DFT results

With r2SCAN, we obtain for Ca2HfZr3Ir4 (C222) a calculated bandgap energy of 0.0 eV.
With r2SCAN, we obtain for Ca2IrZn6 (P-3m1) a calculated bandgap energy of 0.0 eV.
Calculations on La3AcAl4O12 (I4/mmm) with HSE06 yield a calculated bandgap energy of 5.0 eV.
With HSE06, we obtain for zinc-blende InSb (F-43m) a calculated bandgap energy of 0.3 eV. As measured, InSb (F-43m) has a band gap of 0.17 eV (zincblende, 300 K).
With HSE06, we obtain for Bi14O16(SeO4)5 (C2) a calculated bandgap energy of 3.9 eV.
Calculations on GaB4P4Sb (I-4) with LDA yield a calculated bandgap energy of 1.0 eV.
With HSEsol, we obtain for Sn2WMoSe8 (P3m1) a calculated bandgap energy of 0.0 eV.
With r2SCAN+rVV10, we obtain for Tl2HfSe3 (P21/m) a calculated bandgap energy of 0.7 eV.
With evGW0, we obtain for chalcopyrite CdSnP2 (I-42d) a calculated bandgap energy of 1.2 eV. When CdSnP2 (I-42d) is measured, the band gap is 1.17 eV (chalcopyrite, 298 K, direct).
Calculations on RhIrP (P4/nmm) with r2SCAN yield a calculated bandgap energy of 0.0 eV.
With PBE0, we obtain for Ba5Ta4O15 (P-3m1) (on the r2SCAN structure) a calculated bandgap energy of 5.3 eV. In the lab, it shows a band gap of 3.98 eV (powder, UV-vis diffuse reflectance).
Calculations on Cs3TaTe2Po2 (Fmm2) with PBEsol yield a calculated bandgap energy of 1.4 eV.
Calculations on BaLuCuSe3 (Cmcm) with HSE06 yield a calculated bandgap energy of 1.8 eV.
With r2SCAN+U, we obtain for RbV(SO4)2 (P-3) a calculated bandgap energy of 1.6 eV.
With DD-r2SCANH, we obtain for K2NiH4 (I4/mmm) a calculated bandgap energy of 4.8 eV.
Calculations on BaMg2Bi2 (Pnma) with HSE06 yield a calculated bandgap energy of 1.0 eV.